Simulation summary

r2SCAN predicts that a (11-20) slab of MgHf2C in R3m, rhombohedral (9.8-Å-thick slab) has a mean nearest-neighbor separation of 2.394 Å, a slab thickness between the outermost nuclei of 8.156 Å and a shortest interatomic contact of 2.097 Å.
r2SCAN predicts that YScSi2O7 in C2, monoclinic has a C46 of 25.5 GPa.
r2SCAN gives Zr3Sn in Pmmn, orthorhombic an interband part of Im ε(ω) at a photon energy of 3 eV of 15 and an interband part of Im ε(ω) at a photon energy of 5 eV of 9.2.
r²SCAN+rVV10 with HSE06 band edges gives Fm-3m RbCl(110) on Immm CsS(011) a valence-band offset (RbCl minus CsS) of -3.33 eV and a conduction-band offset (RbCl minus CsS) of 0.258 eV.
r2SCAN gives a (120) slab of SrCu3O4 in Cmmm, orthorhombic (outermost layer SrCu3O4, subsurface SrCu3O4, from the bulk band edges) a surface ionization energy of 4.6 eV.
r2SCAN gives Mo5Mn5Si6 in Amm2, orthorhombic an electronic density of states at the Fermi level N(EF) of 0.52 per eV per atom.
r2SCAN gives Sc2Pd3Ge2 in C2/m, monoclinic a plasma frequency of 2.99 eV, a root mean square (RMS) electron velocity on the Fermi surface of 3.86 ×10⁵ m/s, a bulk resistivity × electron mean free path of 23.1 ×10⁻¹⁶ Ω m², a minimum plasma frequency of 2.60 eV, a largest principal plasma frequency of 3.33 eV and a best-axis ρλ of 18.5 ×10⁻¹⁶ Ω m².
r2SCAN predicts that diffusion of interstitial boron in bixbyite yttrium sesquioxide in Ia-3, cubic (q=+3) has a barrier to long-range migration in three dimensions of 2.25 eV.
HSE06 gives the V_Al–B_Al center in wurtzite aluminium nitride in P63mc, hexagonal (remark: B_Al–v_Al can rearrange into a lower defect) a net magnetic moment of the defect with charge -1 of 2 μB, a net magnetic moment of the defect with charge -2 of 1 μB and a net magnetic moment of the defect with charge -3 of 0 μB.
DD-RSH-CAM predicts that interstitial Mg in C in Fd-3m (remark: further charges may be stable) has a PL FWHM (300 K, electron capture, initial charge +2) of 0.70 eV.
r2SCAN gives Cr2Mn3Ga in P4/mmm a site-projected magnetic moment of Cr of -2.99 μB and a site-projected magnetic moment of Ga of -0.09 μB.
r²SCAN+U+rVV10 gives Fe(CO3)(O2) in P1, triclinic a highest spin moment in any atom-centred sphere of 3.87 μB.
r²SCAN+rVV10 predicts that Er2RuIr in Fm-3m, cubic (partner: Cu(001), face: (1 0 0)) has an interfacial adhesion work W_adh with Cu(001) at the r²SCAN+rVV10 level of 3.59 J/m2 and a r2SCAN+rVV10 wetting ratio with Cu(001) of 0.88.
r²SCAN+rVV10 predicts that MoSi2 (001) [I4/mmm] on BaSrTi2O6 (100) [I4mm] [perovskite (110)] has a shortest nearest-neighbor distance across the interface of 1.66 Å and an interfacial dipole shift of 0.83 eV.
HSE06 predicts that MgHg2Se2S in P1 has an average volume per atom of 27 Å3/atom.
r²SCAN+U, by a search for non-collinear orders predicts that MnInO3 (indium manganite) in P63cm, hexagonal has a total magnetic moment allowing for noncollinear order of 0.00 μB per formula unit.
r2SCAN predicts that LiAgZn2F8 in Cmmm, orthorhombic has a DOS effective mass md* of the conduction band of 6.2 m₀, an effective density of states for electrons at room temperature of 3.8e+20 per cm³, a hole effective mass of 2.1 m₀, a valence-band density-of-states effective mass of 9.6 m₀, a VB effective density of states at room temperature of 7.5e+20 per cm³ and an energy separation between the two highest valence bands of 0.14 eV.
r²SCAN+rVV10 predicts that ScS (100) [Fm-3m] on YPtSb (110) [F-43m] has a shortest nearest-neighbor distance across the interface of 2.64 Å and an interfacial dipole shift of -1.04 eV.
r²SCAN with HSE06 band edges gives Te_i in Sr2TeF2 in I4/mmm, tetragonal (optimal growth conditions for forming the defect) (remark: further charges may be stable) a defect formation energy at mid-gap of 2.27 eV.
r²SCAN+SOC predicts that AcLaTl2Se2S2 in P2/m, monoclinic (+2.25% [010]/[100] shear strain) has a computed minimum direct energy gap of 2.294 eV.
r²SCAN+rVV10 predicts that Ba2NiZn in R3m, rhombohedral has a formation energy per atom of -0.1 eV atom⁻¹.
r2SCAN predicts that LaZnGa2 in Cmcm, orthorhombic has a magnitude of CQ(Zn) of 3.84 MHz, a highest Zn NQR frequency of 1.14 MHz, a gallium electric field gradient (Vzz) of 1.47 ×10²¹ V/m², an asymmetry parameter of the electric field gradient at Ga of 0.22, a magnitude of CQ(Ga) of 6.07 MHz and a highest Ga NQR frequency of 3.06 MHz.
r2SCAN gives Sc6RhAu5 in Cmmm, orthorhombic a hyperbolic bandwidth of 0.00 eV and a ⟨ε2^inter⟩ (800–2500 nm) of 19.
r2SCAN predicts that Ru3Zn in I4/mmm, tetragonal (remark: doubtful) has an ωp ∥ c of 3.769 eV.
r2SCAN predicts that C in place of Ge at the interface of NiGe(101) on Ge(111) (1.79×10¹⁴ per cm²) (remark: another sort of site lies lower; a lone dopant may differ; an idealized interface; this method failed its lab check) has an energy of segregation from the germanium interior to the interface of -0.58 eV, an E(solute at interface) − E(solute in bulk NiGe) of -0.69 eV and a dopant energy difference (NiGe interior minus Ge interior) of 0.11 eV.
r2SCAN predicts that IrSiTe in P21/c, monoclinic (evaluated at temperature T = 300 K) has a median free path of the heat carriers of 160 nm, a median speed of heat-carrying phonons of 2.6 km/s and a median lifetime of the phonons responsible for heat conduction of 60 ps.
r2SCAN predicts that ZrO2 with a Nb3Ru overlayer (remark: a learned potential made the glass) has a metal work function after separation from the dielectric of 3.945 eV and an unrelaxed work of separation of 3.263 J/m2.
r2SCAN gives BiMg2SbO6 in R3, rhombohedral a magnitude of CQ(Sb) of 24.8 MHz and a highest Sb NQR frequency of 7.43 MHz.
r2SCAN gives BaZn2Si2O7 in Cmcm, orthorhombic an average volume per atom of 14 Å3/atom. Experimentally, BaZn2Si2O7 (Cmc21) has a volume of 13.93 Å³/atom (diffraction).
r2SCAN predicts that VMnRh2 in P4/mmm has a R(450 nm) of 66 %, a R(550 nm) of 62 %, a R(633 nm) of 60 % and a R(650 nm) of 61 %.
r²SCAN+rVV10 gives Ba2SbTe5 in I4mm, tetragonal a mean atoms-in-molecules (AIM) basin volume for Ba of 29.5 Å³, a mean atoms-in-molecules (AIM) basin volume for Sb of 29.8 Å³ and a mean atoms-in-molecules (AIM) basin volume for Te of 42.1 Å³.
r2SCAN predicts that Sr2PtAuN in P4/mmm, tetragonal has a resistivity–mean free path product along the worst axis of 27.3 ×10⁻¹⁶ Ω m².